First-principles data

* rhombohedral PdPt₂In₄ (space group R3̄m): r²SCAN elastic constant (C11) 110 GPa, elastic constant (C12) 97.5 GPa, elastic constant (C13) 94.3 GPa, elastic constant (C33) 152 GPa, elastic constant (C44) 42.9 GPa, elastic constant (C14) 3.6 GPa
* tetragonal ErCoGa₅ (space group P4/mmm): r²SCAN plasma frequency 4.86 eV, rms Fermi velocity 7.68 ×10⁵ m/s, resistivity times mean free path 16.4 ×10⁻¹⁶ Ω m², lowest plasma frequency 3.70 eV, highest plasma frequency 5.34 eV, resistivity times mean free path along best axis 13.7 ×10⁻¹⁶ Ω m²
* monoclinic Ba₂Mn(HPO₄)₂(H₂PO₄)₂ (space group P2₁/c): r2SCAN+U volume 11 Å³/atom; vs expt.: volume 11.32 Å³/atom (173 K, diffraction)
* monoclinic Li₄MnOF₅ (space group C2/m): r2SCAN+U shifted to the HSE06 gap refractive index at 589 nm (at 38° from c) 1.45, refractive index at 589 nm (at 17° from a) 1.52, refractive index at 589 nm (along b) 1.74